Calculated properties

trigonal sodium hexachloromolybdate(III) in P$\bar{3}$1c | r2SCAN | cell length a 6.849 Å | unit cell dimension c 12.28 Å; vs measured: a = 6.871, c = 12.253 Å (293 K, diffraction)
SrTiV2O8 in P-3m1 | HSE06 | calculated E$_g$^dir 3.76 eV | calculated band gap including spin-orbit coupling 3.75 eV
tetragonal MnRu$_3$Si$_2$ in P4/mmm | r2SCAN | formation energy per atom -0.54 eV atom⁻¹
orthorhombic AsO$_5$Sb in P2$_1$2$_1$2$_1$, iron-for-antimony substitution | HSE06 | (+/0) defect level above the top of the valence band 0.41 eV | (+/0) defect level below the bottom of the conduction band 3.56 eV | (0/-) defect level above the top of the valence band 1.56 eV | (0/-) defect level below the bottom of the conduction band 2.40 eV | (-/2-) defect level above the top of the valence band 2.47 eV | (-/2-) defect level below the bottom of the conduction band 1.50 eV